Calculated properties

## LuRh2(110) [Fd-3m]/LaSb5O12(10-14) [R-3m]
r2SCAN+rVV10 results
shortest distance across: 2.01 Å

## PdSn2 (I41/acd)
r²SCAN results
lattice constant a: 6.542 Å
lattice constant c: 24.580 Å
observed: a = 6.491, c = 24.353 Å (diffraction)

## orthorhombic Ag$_{2}$GeO$_{3}$ (P2$_{1}$2$_{1}$2$_{1}$), Nd atom occupying an Ag lattice site, Wyckoff position 4a at (0.09, 0.13, 0.62), chemical potentials set by the host's decomposition phases
r2SCAN with HSE06 band edges results
remark: further charges may be stable
formation energy with Fermi level at valence band top (charge +2): 0.66 eV

## terbium silver telluride TbAgTe2 (#113)
HSE results
remark: 4f levels left out
theoretical least direct gap: 1.47 eV
theoretical band gap with spin-orbit coupling: 1.35 eV
theoretical least direct gap with spin-orbit coupling: 1.39 eV

## Al2Mg4CaLi2N6 (#2)
r²SCAN results
bulk modulus: 101 GPa

## iron chromium bromide Fe2CrBr8 (#8)
HSE results
theoretical least direct gap: 1.50 eV

## C20H14N2 (P-1), at 2 GPa
r2SCAN+D3(BJ) results
volume: 8.0 Å³/atom
observed: C20H14N2 (P-1) at ambient pressure: volume 9.23 Å³/atom (293 K, diffraction)

## thallium indium bromide Tl2In3Br5 (#12)
r2SCAN+rVV10 results
electron mass (at 11° from a): 0.30 m_e
electron mass (across that direction): 0.31 m_e

## HgAgCuGeS3Te (#1)
HSE results
volume: 23.6 Å³/atom

## strontium bismuth oxide Sr2Bi2O7 (#12)
sX-LDA results
theoretical band gap: 2.76 eV

## magnesium scandium chromium sulfide MgScCrS4 (#74), at 600 kelvin
r²SCAN results
median free path (heat carriers): 59 nm
median speed (heat carriers): 3.3 km/s
median lifetime (heat carriers): 16 ps

## ordered Cd0.2Zn0.8O (#119), N_O, 4f position, fractional coordinates 0, 0.5, 0.06
r2SCAN with HSE06 band edges results
zero phonon line (hole capture at charge -1): 1.64 eV
relaxation energy (hole capture at charge -1): 0.38 eV
mean phonon energy (hole capture at charge -1): 45 meV
lower bound on the Huang Rhys factor (hole capture at charge -1): 8.3
classical barrier to nonradiative capture (hole capture at charge -1): 1.05 eV
emission peak if radiative (hole capture at charge -1): 1.26 eV

## barium strontium silver chloride BaSr2AgCl8 (#2)
r2SCAN+rVV10 results
electron density of states mass: 13 m_e
effective density of conduction states at 300 K: 1.1e+21 per cm³
distance to the next conduction band of its spin: 4.02 eV
hole density of states mass: 14 m_e
effective density of valence states at 300 K: 1.4e+21 per cm³
distance to the next valence band of its spin: 0.51 eV

## thallium tungsten fluoride Tl3WF7 (#160)
r2SCAN+U results
site moments (W): 0.97 μB

## Sc-Pt-Zn compound ScPt2Zn (#119), (100) surface plane, 5.7 Å thick film
HSE results
work function: 4.36 eV

## lanthanum ruthenium bromide La7RuBr12 (#148)
r2SCAN+rVV10 results
nearest neighbours (La–Ru): 2.82 Å
nearest neighbours (La–Br): 3.04 Å

## Al5C3N (#194)
r²SCAN results
electron density of states mass: 0.84 m_e
effective density of conduction states at 300 K: 1.9e+19 per cm³
distance to the next conduction band: 0.08 eV
hole mass: 1.8 m_e
hole density of states mass: 3.1 m_e
effective density of valence states at 300 K: 1.4e+20 per cm³

## tantalum cobalt iridium germanide Ta2CoIrGe2 (#26), +2.4% (100) biaxial strain
GGA-PBEsol results
remark: doubtful: the average over energy may be far from the value at the Fermi level itself, and can even change the other way
density of states within about 0.4 eV of the Fermi level: 0.442 states/eV per atom

## Mo-Rh-Pt compound Mo2Rh2Pt5 (#12)
r²SCAN results
field gradient Vzz (Mo): 2.80 ×10²¹ V/m²
quadrupole coupling size (Mo): 1.49 MHz
highest NQR line (Mo): 0.445 MHz
field gradient Vzz (Rh): -1.92 ×10²¹ V/m²
field gradient's asymmetry (Rh): 0.84

## H2BrI (#8)
r2SCAN+rVV10 results
electron mass (at 2° from [101]): 0.28 m_e
electron mass (at 2° from [10−1]): 1.1 m_e
electron mass (along b): 2.0 m_e

## strontium cobalt germanide SrCoGe2 (#166)
r²SCAN results
magnetisation: 0.13 T
spin polarisation at Fermi level: -47 %

## SrCaTi2O6 (Pmc21)
r²SCAN results
density: 4.57 g/cm³
energy above competing phases: 13 meV/atom
cohesive energy: 6.47 eV/atom

## potassium neodymium palladium oxide KNdPdO3 (#12)
r²SCAN results
Frohlich coupling (hole): 5.0
Frohlich coupling (electron): 2.3

## K2GeSe3 (#2)
r2SCAN+rVV10 results
rms displacement at 298 K (K, a): 0.186 Å
rms displacement at 298 K (K, b): 0.180 Å
rms displacement at 298 K (K, c): 0.167 Å
rms displacement at 298 K (Ge, a): 0.133 Å
rms displacement at 298 K (Ge, b): 0.136 Å
rms displacement at 298 K (Ge, c): 0.138 Å

## Ca5Pt2Sn5 (C2/m)
r²SCAN results
electrons per atom (filled shells, Pt 5d): 9.2
band centre from the Fermi level (filled shells, Pt 5d): -3.05 eV
electrons per atom (filled shells, Sn 5s): 1.6
band centre from the Fermi level (filled shells, Sn 5s): -7.17 eV
electrons per atom (filled shells, Sn 5p): 3.4
band centre from the Fermi level (filled shells, Sn 5p): -2.12 eV

## La-Pd-Tl compound LaPdTl (#189)
r²SCAN results
permittivity at 633 nm (ε1): -3.3
permittivity at 633 nm (ε2): 19

## Sc-Ir-Ga compound ScIr2Ga4 (#166)
r²SCAN results
states at Fermi level with spin-orbit coupling: 0.43 per eV per atom

## Ga2Te2Se (Cc), (110) surface, ending in half a plane of Ga over Te
r2SCAN+rVV10 results
mean surface energy: 0.51 J/m²
mean tensile surface stress averaged over directions: 0.1 N/m

## calcium osmium oxide Ca2Os2O7 (#5)
r²SCAN results
bulk over shear modulus: 1.90
longitudinal sound speed: 6.35 km/s
transverse sound speed: 3.53 km/s
mean sound speed: 3.93 km/s
Debye temperature: 507 K
minimum lattice thermal conductivity: 1.4 W/(m K)

## C5H11NO2 (#14), pressure: 6 GPa
MACE-MPA-0+D3(BJ) (machine-learned potential) results
lowest optical phonon at the zone centre (negative if imaginary): 45.42 cm⁻¹

## Lu-Al compound LuAl (#221)
PET-OMat-S (machine-learned potential) results
highest zone-centre vibration of the computed cell: 256.0 cm⁻¹

## lanthanum aluminum oxide LaAlO3 (#74)
r²SCAN results
strongest infrared line: 426 cm-1
strongest infrared line's intensity: 884 km/mol
total infrared intensity: 4661 km/mol
highest polar longitudinal frequency: 730 cm-1